At the r2SCAN level, Au6AgPd (P4/mmm, no. 123) (remark: metallic, and in good metals electrons carry most of the heat) shows a bulk-to-shear modulus ratio of 5.75, a longitudinal elastic wave velocity (v_l) of 3.31 km/s, a transverse elastic wave velocity v_t of 1.25 km/s, a v_m of 1.41 km/s, a θ_D of 163 K and a glass limit of κ_lat of 0.49 W/mK.
According to r2SCAN, AuPtCa6 (Amm2, no. 38) has a volume-normalized absorption cross section of a small nanosphere in water (400–700 nm) of 55 μm²/μm³ and a volume-normalized absorption cross section of a small nanosphere in water (700–1350 nm) of 6.4 μm²/μm³.
According to HSE06, Ru3As2 (P-3m1) has a cell volume per atom of 14.9 Å3/atom.
According to r2SCAN, AlSrB2O6 (R-3, no. 148) (on the lattice of SrInB2O6) has a mean nearest-neighbour distance of 1.585 Å and a mean Al-site bond distance (CN = 6) of 1.924 Å.
According to r2SCAN+U, CrBiGeO5 (P-1, no. 2) has an n-type DOS effective mass of 0.76 m₀, a conduction-band effective DOS at 300 K of 1.7e+19 per cm³, an energy separation to the next conduction band of the same spin of 0.38 eV, an effective mass (holes) of 9.5 m₀, a m_dh* of 9.0 m₀ and a 300 K effective density of valence-band states N_V of 6.8e+20 per cm³.
According to HSE12s, NiCo8 (I4/mmm, no. 139) (remark: doubtful: it relaxed to a cell whose proportions differ from the given one's by over 8%) has a total magnetic moment per atom of 2.00 μB per atom.
According to r2SCAN+U, SnCrSr2O6 (P4/mmm, no. 123) has a calculated lowest direct bandgap of 0.72 eV and a calculated E_gap with SO coupling of 0.68 eV.
At the r2SCAN+rVV10 level, LaNaSeS (R3m, no. 160) shows a 5d-projected electron count per La site in the occupied bands of 1.8, a 4f-projected electron count per La site in the occupied bands of 0.2, a VBM-referenced center of mass of the occupied La 4f partial DOS of -0.71 eV, a 4p-projected electron count per Se site in the occupied bands of 4.9, a VBM-referenced center of mass of the occupied Se 4p partial DOS of -0.96 eV and a 3p-projected electron count per S site in the occupied bands of 4.9.
According to r2SCAN, GeRuS (Pmn21) has a powder SHG coefficient of 171 pm/V, a max. d_SHG (all polarizations parallel) of 355 pm/V and a Miller coefficient of 0.033 pm/V.
According to r2SCAN+U, NpNaI6 (R-3, no. 148) has a total magnetic moment per atom of 0.00 μB per atom.
At the r2SCAN+rVV10 level, PdBaSb (P-6m2, no. 187) shows a width of the energy range where the principal components of Re ε differ in sign of 0.46 eV and an average interband contribution to Im(ε) in the 800–2500 nm range of 9.2.
According to r2SCAN, PuBaF6 (Fm-3m, no. 225) has an effective mass of electrons of 12.00 m₀.
At the MACE-MPA-0 (machine-learned potential) level, Co2IrAl3 (P4/mmm) shows a lowest zone-center optical phonon frequency (negative if imaginary) of 112.5 cm^-1.
According to r2SCAN with spin–orbit coupling, post-perovskite PtCaO3 has an intrinsic a-axis conductivity per unit relaxation time (σ_a/τ) at T = 900 K of 0.00093 ×10¹⁸ per Ω m s, a σ_bb/τ at zero doping and T = 900 K of 0.00063 ×10¹⁸ per Ω m s and a conductivity-to-relaxation-time ratio (undoped, c direction, 900 K) of 0.00070 ×10¹⁸ per Ω m s.
At the r2SCAN level, IrFeBaAs2 (I-4m2, no. 119) shows a barium 5d density of states at the Fermi energy per eV per barium atom of 0.42, an iron 3d density of states at the Fermi energy per eV per iron atom of 1.03, an iridium 5d density of states at the Fermi energy per eV per iridium atom of 0.83, an arsenic 4s density of states at the Fermi energy per eV per arsenic atom of 0.023 and an arsenic 4p density of states at the Fermi energy per eV per arsenic atom of 0.32.
At the r2SCAN level, CaPt2Al3 (P6/mmm) shows a reflectivity (450 nm) of 52 %, a reflectivity (550 nm) of 68 %, a reflectivity (633 nm) of 77 % and a reflectivity (650 nm) of 78 %.
According to r2SCAN, VCr3Na3Se8 (R-3m, no. 166) has a local magnetic moment on Cr of 2.94 μB and a local magnetic moment on V of 1.53 μB.
According to HSE06, A-site-ordered perovskite Mn4Cu3TmO12 (remark: 4f levels left out) has a calculated bandgap E_g for a single spin orientation of 3.35 eV.
At the r2SCAN level, VWPt6 (P-6m2) shows a total DOS at the Fermi energy calculated with SOC of 0.56 per eV per atom and a spin-orbit-corrected cohesive energy E_coh of 5.75 eV atom⁻¹.
According to PBEsol, InCuAuPd (P-1, no. 2) has a lattice parameter a of 3.803 Å, a lattice parameter b of 3.984 Å, a lattice parameter c of 4.139 Å, a crystal density of 12.76 g cm⁻³, a mean nearest-neighbour distance of 2.751 Å and a mean separation ⟨d⟩ between indium and its 12 closest neighbors of 2.812 Å.
At the r2SCAN+DMFT at 600 K with a fixed double counting level, Al2Cr3C (P4_132, no. 213) (double counting: fixed, bands: r2scan, kelvin: 600) shows a smaller of the magnetic-ion shares of the valence and conduction band edge states in DMFT, taken as 0 when no gap exists or a wide band sets it of 0.00 %.
At the PBEsol level, Mg2BeSeTe2 (Imm2, no. 44) shows a median optical transition energy of 5.098 eV.
At the r2SCAN level, Fe6La7LiC14 (Amm2, no. 38) shows a total magnetic moment per atom of 0.00 μB per atom.
According to r2SCAN+U+rVV10, CrF3·3H2O (R3m, no. 160) has a magnetic polarization J of 0.31 T.
At the r2SCAN level, Ru6Li2NaO12 (P-6, no. 174) shows a calculated E_g of 0.00 eV.
According to r2SCAN, glaserite-type Mo2NaK3O8 (P-3m1, no. 164) has an elastic tensor component C11 of 54.3 GPa, an elastic tensor component C12 of 20.5 GPa, an elastic tensor component C13 of 12.8 GPa, an elastic tensor component C33 of 88.1 GPa, an elastic tensor component C44 of 10.9 GPa and an elastic tensor component C14 of -1.6 GPa.
At the r2SCAN level, NbCuS3 (Cmcm, no. 63) shows an E_f of -0.82 eV atom⁻¹.
At the r2SCAN level, AlCdSrNaS4(101) surface (Pc, no. 7) shows a specific surface energy of 0.41 J/m².
According to r2SCAN, RuHfSr3O7 (I4mm, no. 107) (remark: has imaginary modes) has a phonon ω_min (imaginary modes negative) of -173 cm^-1.
At the HSE06 level, the (100) surface of La2Fe2S5 (Cmc21) (ending in La2Fe2S5 over La2Fe2S5, from the bulk band edges) shows a surface ionization energy of 4.85 eV.
At the r2SCAN level, Sc3Se2S(011) surface (Immm, no. 71) (Sc-terminated, with S beneath) shows a workfunction of 3.08 eV.
According to r2SCAN, CdGeO3 (R-3c, no. 167) has a cell volume per atom of 10.4 Å3/atom. Experiment gives CdGeO3 (C2/c) a volume of 13.41 Å³/atom (diffraction).